Calculated properties

With DFT (r2SCAN), we obtain for Ba2TiNbO6 (space group Fm-3m, no. 225) a mean atomic volume of 13.3 Å3/atom.
With PET-MAD-S 1.6 (machine-learned potential), we obtain for rhombohedral lanthanum aluminate (space group R-3c, no. 167) a mean atomic volume of 10.8 Å3/atom. As measured, it has a volume of 11.05 Å³/atom (diffraction).
With DFT (PBEsol), we obtain for rock-salt barium telluride (space group Fm-3m, no. 225) a mean atomic volume of 41.8 Å3/atom. When BaTe (Fm-3m) is measured, the volume is 42.62 Å³/atom (diffraction).
With DFT (PBEsol), we obtain for LaYO3 (lanthanum yttrium oxide) (space group P3m1, no. 156) (at 1.5 GPa) a mean atomic volume of 14.5 Å3/atom.
Calculations on AuGaSe2 (space group Cc, no. 9) with r²SCAN+rVV10 yield a mean atomic volume of 23.8 Å3/atom.
Calculations on CsMgH3 (space group R-3m, no. 166) with DFT (r2SCAN) yield a mean atomic volume of 16.6 Å3/atom.
Calculations on MgCN2 (space group I-4m2) with DFT (r2SCAN) yield a mean atomic volume of 13.9 Å3/atom.
Calculations on delafossite LaCuO2 with DFT (PBE) yield a mean atomic volume of 18.6 Å3/atom. Experimentally, it has a volume of 18.10 Å³/atom (diffraction).
Calculations on orthorhombic LaScO3 (space group Pnma) with DFT (PBEsol) yield a mean atomic volume of 13.1 Å3/atom. Measurements on it find a volume of 13.31 Å³/atom (diffraction).
With PET-MAD-S 1.6 (machine-learned potential), we obtain for Ag3CrO4Br (space group P4/nmm) a mean atomic volume of 16.5 Å3/atom.
With r²SCAN+rVV10, we obtain for Zr3Be4As (space group R-3m, no. 166) a mean atomic volume of 15.1 Å3/atom.
Calculations on face-centered cubic platinum with DFT (PBEsol) yield a mean atomic volume of 15.0 Å3/atom. As measured, it has a volume of 15.09 Å³/atom (diffraction).
With DFT (r2SCAN), we obtain for BaNiO2 (space group Cmcm) a mean atomic volume of 15.7 Å3/atom. Experiment gives BaNiO2 (Cmcm) a volume of 15.66 Å³/atom (diffraction).
With r²SCAN+rVV10, we obtain for Cs2Pb2O3 (space group I213) a mean atomic volume of 26.1 Å3/atom.
Calculations on Ga2TeS2 (space group I41md, no. 109) with r²SCAN+rVV10 yield a mean atomic volume of 25.4 Å3/atom.
Calculations on NaPtB (space group P213, no. 198) with DFT (r2SCAN) yield a mean atomic volume of 16.0 Å3/atom.